Computed values

Within DFT-r2SCAN, intermetallic NiCu [Pmmn] is found to have a mean atomic volume of 10.9 Å^3/atom.

Pd2PtCd [Cmmm] was studied in DFT-r2SCAN, where its mean atomic volume equals 15.8 Å^3/atom.

PrY<sub>3</sub>V<sub>4</sub>O<sub>16</sub> (praseodymium yttrium vanadium oxide) [C222] was studied in DFT-r2SCAN, where its mean atomic volume equals 13.7 Å^3/atom.

C<sub>8</sub>H<sub>12</sub> [C2/c] (pressurized to 2 GPa) was studied in rVV10, where its mean atomic volume equals 7.1 Å^3/atom. Experimentally, C8H12 (C2/c) at ambient pressure has a volume of 7.89 Å³/atom (133 K, diffraction).

FeCo<sub>2</sub>CuN (iron cobalt copper nitride) [P4/mmm] was studied in DFT-r2SCAN, where its mean atomic volume equals 10.5 Å^3/atom.

Within DFT-HSE06, intermetallic NbAu<sub>3</sub> [R-3m] (remark: doubtful: it relaxed to a cell whose proportions differ from the given one's by over 8%) is found to have a mean atomic volume of 17.9 Å^3/atom.

Mn<sub>2</sub>Hf<sub>3</sub>MoN<sub>3</sub> (manganese hafnium molybdenum nitride) [Cmme] was studied in DFT-PBEsol, where its mean atomic volume equals 11.9 Å^3/atom.

Within DFT (LDA), ordered MgSe<sub>0.5</sub>Te<sub>0.5</sub> [R-3m] is found to have a mean atomic volume of 22.7 Å^3/atom.